| Compound | Space group | experiment | Functional | Bulk modulus [GPa] |
|---|---|---|---|---|
| trigonal Al35CmN36 | P3m1 | - | r²SCAN | 205 |
| monoclinic CoNb4C2S4 | P2/m | - | r²SCAN | 132 |
| RbReO4 | I41/a | bulk modulus = 19.5 GPa (synchrotron powder XRD in a diamond-anvil cell) | r²SCAN | 22 |
| tetragonal MgPt2Ga | P4/mmm | - | HSE06 | 169 |